Computed values

When valence-band holes in BeCdSn2As4 (space group I-4, No. 82) is calculated with HSE06 + spin-orbit coupling, the S (600 K, doping 1e+18 cm⁻³) is 520 μV/K, the S (600 K, doping 1e+19 cm⁻³) is 330 μV/K, the S (600 K, doping 1e+20 cm⁻³) is 172 μV/K and the S (600 K, doping 1e+21 cm⁻³) is 72 μV/K.

When La2Ni3Si6 (space group Cmmm) is calculated with r2SCAN meta-GGA, the zz component of the La electric-field-gradient tensor in its principal axis system is 6.55 ×10²¹ V/m², the EFG asymmetry parameter η at the La site is 0.59, the magnitude of e²qQ/h at the La site is 32.6 MHz and the highest-frequency La NQR line is 6.74 MHz.

When Sr2RhAg (space group Amm2, No. 38) is calculated with r2SCAN meta-GGA (remark: metallic, and in good metals electrons carry most of the heat), the B/G ratio is 2.01, the longitudinal sound velocity vL is 3.31 km/s, the speed of sound (transverse waves) is 1.81 km/s, the mean sound velocity vm is 2.02 km/s, the Debye temperature θD is 198 K and the amorphous limit of the lattice thermal conductivity is 0.42 W m⁻¹ K⁻¹.

When CsNa2TaSeS3 (space group Cm, No. 8) is calculated with DFT (PBEsol), the atomic volume is 29.4 Å^3/atom.

We ran r2SCAN meta-GGA on Sc2BiS (space group R3m) and found that its heat of formation is -1.35 eV atom⁻¹.

When a random alloy of GdYTi2O7 (space group Fd-3m) is calculated with HSE06 hybrid DFT, the calculated VBM–CBM gap is 4.47 eV.

When a (01-12) slab of ScTi4Co3Pd12 (space group R3m, No. 160) is calculated with DFT (PBEsol), the surface energy γ is 2.06 J m⁻².

We ran r2SCAN meta-GGA on MgTi2Si2 (space group P4/mbm, No. 127) and found that its compression modulus is 119 GPa.

We ran RPA@r2SCAN on zinc metagermanate (space group Amm2, No. 38) (remark: doubtful: it includes the strain energy of another functional's geometry) and found that its heat of formation is -1.76 eV atom⁻¹.

We ran a hybrid's calculation of manganese's light (HSE06 ΔSCF on r2SCAN+U's structure, scaled to measurement) on olivine-type CaYGaO4 and found that its Eem(Mn²⁺) is 1.746 eV.

When Tl3Y2NpTe6 (space group C2/m, No. 12) is calculated with HSE06 hybrid DFT, the calculated smallest direct band-gap energy Eg,dir is 1.73 eV.

We ran r2SCAN meta-GGA on Y2Mn2Ni15 (space group R-3m) and found that its compression modulus is 165 GPa.